At the hybrid DFT (HSE06) level, monoclinic V4SrO10 in Cm shows a largest unsigned sphere-projected magnetic moment among vanadium sites of 0.67 μB and a largest unsigned sphere-projected magnetic moment among oxygen sites of 0.15 μB.

According to hybrid DFT (HSE06), monoclinic Cu3Ag5HP4O16 in C2/c has a largest unsigned sphere-projected magnetic moment among copper sites of 0.78 μB.

At the hybrid DFT (HSE06) level, CsBa2UO5 in Immm shows a largest unsigned sphere-projected magnetic moment among uranium sites of 0.88 μB.

According to hybrid DFT (HSE06), trigonal Cu3P2O8 in P-3m1 has a largest unsigned sphere-projected magnetic moment among copper sites of 0.75 μB and a largest unsigned sphere-projected magnetic moment among oxygen sites of 0.11 μB. In the lab, Cu3P2O8 (P-1) shows an ordered moment of 0.68 μB (for Cu).

At the hybrid DFT (HSE06) level, tetragonal MnCuRb2Br6 in I4/mmm shows a largest unsigned sphere-projected magnetic moment among manganese sites of 4.39 μB and a largest unsigned sphere-projected magnetic moment among copper sites of 0.48 μB.

According to hybrid DFT (HSE06), tetragonal RhSr2N2 in I4/mmm has a largest unsigned sphere-projected magnetic moment among rhodium sites of 0.49 μB.

According to hybrid DFT (HSE06), C5H3ClCuN2O2 in Pbcm has a largest unsigned sphere-projected magnetic moment among copper sites of 0.75 μB.

According to hybrid DFT (HSE06), cubic Hf4Cu3SrO12 in Im-3 has a largest unsigned sphere-projected magnetic moment among copper sites of 0.74 μB.

At the hybrid DFT (HSE06) level, triclinic FeCs4O3 in P-1 shows a largest unsigned sphere-projected magnetic moment among iron sites of 3.26 μB and a largest unsigned sphere-projected magnetic moment among oxygen sites of 0.13 μB.

According to hybrid DFT (HSE06), tetragonal CrSr3SbO7 in I4mm has a largest unsigned sphere-projected magnetic moment among chromium sites of 2.39 μB.

According to hybrid DFT (HSE06), LiSrMoF6 in P312 has a largest unsigned sphere-projected magnetic moment among molybdenum sites of 1.75 μB.

At the hybrid DFT (HSE06) level, rhombohedral PtNiF2 in R-3m shows a largest unsigned sphere-projected magnetic moment among nickel sites of 1.72 μB, a largest unsigned sphere-projected magnetic moment among platinum sites of 0.24 μB and a largest unsigned sphere-projected magnetic moment among fluorine sites of 0.12 μB.

According to hybrid DFT (HSE06), NiTeO4 in Imma has a largest unsigned sphere-projected magnetic moment among nickel sites of 1.71 μB.

According to hybrid DFT (HSE06), tetragonal Ni6SiS2 in I4mm has a largest unsigned sphere-projected magnetic moment among nickel sites of 0.92 μB.

At the hybrid DFT (HSE06) level, MgCoTeO6 in P312 shows a largest unsigned sphere-projected magnetic moment among cobalt sites of 0.97 μB.

According to hybrid DFT (HSE06), monoclinic ScCu2O4 in C2/c has a largest unsigned sphere-projected magnetic moment among copper sites of 0.70 μB.